| Compound | Symmetry | System | Theory | Result | expt. |
|---|---|---|---|---|---|
| Zr3Pb | I4/mmm | - | r²SCAN, harmonic | r2SCAN ratio of the top to the bottom of the first phonon gap (1 if gapless) 1; r2SCAN ZPE 23.1 meV per atom; r2SCAN phonon entropy Sph(298 K) 159.6 J/(mol K) | - |
| orthorhombic NbSnTi | Pnma, #62 | element: Sn | PBEsol, harmonic | ω_upper/ω_lower for the first phonon band gap (PBEsol, 1 if none) 1; PBEsol zero-point energy 33.6 meV per atom; vibrational entropy at 298 K (PBEsol) 92.1 J/(mol K); PBEsol tin phonon band center 148 cm^-1; mean force constant of Sn (PBEsol) 174 N/m; 1D u_rms (Sn, 0 K, PBEsol) 0.0333 Å | - |
| cubic HgS4Sc2 | Fd-3m, #227 | temperature: 300 | PET-OMat, anharmonic (SCPH), at 300 K, on a structure that the potential relaxed and DFT didn't | SCPH atomic volume at 300 K using a machine learning interatomic potential 23.11 Å3/atom; lattice vibrational entropy at T = 300 K (SCPH, ML force field) 220.5 J/(mol K) | - |
| Pb7PtI16 | P-1 | element: Pt | r²SCAN+rVV10, harmonic | r2SCAN ratio of the top to the bottom of the first phonon gap (1 if gapless) 1.13; r2SCAN ZPE 13.0 meV per atom; r2SCAN phonon entropy Sph(298 K) 1349 J/(mol K); Pt phonon band center from r2SCAN 100 cm^-1; mean force constant of Pt (r2SCAN) 158 N/m; RMS displacement of Pt along one axis at 0 K (r2SCAN) 0.0402 Å | - |
| CuAu-ordered GaInSb2 | - | - | PBEsol | minimum optical phonon frequency ω_min at the Γ point (imaginary modes negative) 42.38 cm^-1; mean linear expansion coefficient α at 300 K 5.758 ppm/°C; Grüneisen constant γ at 300 K 0.636; Cp(300 K) 96.40 J/(mol K); S(298.15 K) 167.64 J/(mol K) | - |
| Li2PtGa | F-43m | - | PET-OMAD-S (machine-learned potential) | minimum optical phonon frequency ω_min at the Γ point (imaginary modes negative) 153.5 cm^-1; mean linear expansion coefficient α at 300 K 16.64 ppm/°C; Grüneisen constant γ at 300 K 1.608; Cp(300 K) 89.36 J/(mol K); S(298.15 K) 114.24 J/(mol K) | - |
| orthorhombic cesium lead chloride (CsPbCl3) | Pnma, #62 | - | r²SCAN+rVV10, quasi-harmonic to first order, at constant pressure, with the electrons' part, if any | heat capacity at constant pressure at 300 K (r2SCAN) 127.5 J/(mol K) | heat capacity 121.4 J/(mol K) (298 K, pulse transient) |
| monoclinic OsSSb | P21/c, #14 | - | r²SCAN, harmonic | r2SCAN ratio of the top to the bottom of the first phonon gap (1 if gapless) 1.27; r2SCAN ZPE 41.6 meV per atom; r2SCAN phonon entropy Sph(298 K) 81.6 J/(mol K) | - |
| Heusler AlPd2Sc | - | - | PBEsol | minimum optical phonon frequency ω_min at the Γ point (imaginary modes negative) 101.1 cm^-1; mean linear expansion coefficient α at 300 K 13.15 ppm/°C; Grüneisen constant γ at 300 K 2.284; Cp(300 K) 97.68 J/(mol K); S(298.15 K) 140.08 J/(mol K) | - |
| rhombohedral KO3Pd2 | R-3m, #166 | element: K | PBEsol, harmonic, at constant volume | PBEsol harmonic phonon heat capacity CV at 298 K 118.8 J/(mol K) | - |
| hexagonal titanium diboride (TiB2) | - | pressurized to 5 GPa | PET-OMAD-S (machine-learned potential) | S(298.15 K) 26.799 J/(mol K) | TiB2 (P6/mmm) at ambient pressure: standard entropy 28.45 J/(mol K) (298 K) |
| Cs2CrO3 | C2/c | - | a learned potential, harmonic, at constant volume, on a structure that the potential relaxed and DFT didn't | constant-volume heat capacity CV at 298 K (MLIP, harmonic approximation) 123.6 J/(mol K) | - |
| rhombohedral BrCl3Pb2 | R3m, #160 | temperature: 300 | self-consistent phonons (a learned potential corrected by PBEsol, on DFT's structure as the potential relaxed it when warm) | SCPH phonon free energy at 300 K using a machine-learned potential corrected to PBEsol -68.5 meV per atom; lattice vibrational contribution to the entropy at 300 K within SCPH on a PBEsol-corrected potential 282.6 J/(mol K); dynamical stabilization temperature (SCPH, PBEsol-corrected potential) 0.0 K | - |
| FrMo3O8 | P-3m1 | - | PBEsol, harmonic | ω_upper/ω_lower for the first phonon band gap (PBEsol, 1 if none) 1.92; PBEsol zero-point energy 62.9 meV per atom; vibrational entropy at 298 K (PBEsol) 313 J/(mol K) | - |
| tetragonal SeTeZn2 | P-4m2, #115 | - | PBEsol | mean linear expansion coefficient α at 300 K 7.859 ppm/°C; Grüneisen constant γ at 300 K 0.853; Cp(300 K) 96.08 J/(mol K); S(298.15 K) 155.04 J/(mol K) | - |
| hexagonal BNi6Si2 | P-62m, #189 | - | a learned potential, harmonic, at constant volume, on a structure that the potential relaxed and DFT didn't | constant-volume heat capacity CV at 298 K (MLIP, harmonic approximation) 193.5 J/(mol K) | - |
| CuAu3 | Pm-3m | - | PBEsol | minimum optical phonon frequency ω_min at the Γ point (imaginary modes negative) 88.03 cm^-1; mean linear expansion coefficient α at 300 K 14.46 ppm/°C; Grüneisen constant γ at 300 K 2.922; Cp(300 K) 101.88 J/(mol K); S(298.15 K) 177.36 J/(mol K) | - |
| TlCaF3 | R-3 | - | a learned potential, harmonic, on a structure that the potential relaxed and DFT didn't | edge ratio ν_high/ν_low of the lowest-lying vibrational band gap predicted by an ML potential (1 for a gapless spectrum) 1.03; MLIP zero-point energy E_ZPE 35.5 meV per atom; vibrational entropy at 298 K by a learned potential 178.0 J/(mol K) | - |
| tetragonal CoHoIn5 | P4/mmm, #123 | - | PBEsol, quasi-harmonic to first order, at constant pressure, with the electrons' part, if any | Cp at 300 K (PBEsol) 175.7 J/(mol K) | - |
| antiperovskite Ca3NSb | - | temperature: 300 | PET-MAD, anharmonic (SCPH), at 300 K, on a structure that the potential relaxed and DFT didn't | SCPH atomic volume at 300 K using a machine learning interatomic potential 23.07 Å3/atom; lattice vibrational entropy at T = 300 K (SCPH, ML force field) 152.5 J/(mol K) | volume 22.87 Å³/atom (diffraction) |
| La4Pt2Au | Fdd2 | - | r²SCAN, harmonic | r2SCAN ratio of the top to the bottom of the first phonon gap (1 if gapless) 1; r2SCAN ZPE 13.8 meV per atom; r2SCAN phonon entropy Sph(298 K) 374.5 J/(mol K) | - |
| NaI | Fm-3m | at 0.5 GPa | PET-OMAD-S (machine-learned potential) | mean linear expansion coefficient α at 300 K 44.56 ppm/°C; Grüneisen constant γ at 300 K 1.923; Cp(300 K) 52.68 J/(mol K); S(298.15 K) 96.82 J/(mol K) | NaI (Fm-3m) at ambient pressure: Grüneisen parameter 1.59 (298.15 K, thermodynamic), heat capacity 54.4 J/(mol K) (289 to 372 K), standard entropy 98.5 J/(mol K) (298 K); NaI (NaCl type, Fm-3m) at ambient pressure: linear thermal expansion coefficient 47 10⁻⁶/K |
| tetragonal CsIr2Si2 | I4/mmm, #139 | - | r²SCAN, harmonic | r2SCAN ratio of the top to the bottom of the first phonon gap (1 if gapless) 1.63; r2SCAN ZPE 36.8 meV per atom; r2SCAN phonon entropy Sph(298 K) 173.5 J/(mol K) | - |
| CsCl-type RuSi | - | - | PET-OMAD-S (machine-learned potential) | mean linear expansion coefficient α at 300 K 9.693 ppm/°C; Grüneisen constant γ at 300 K 2.422; Cp(300 K) 45.36 J/(mol K); S(298.15 K) 50.34 J/(mol K) | - |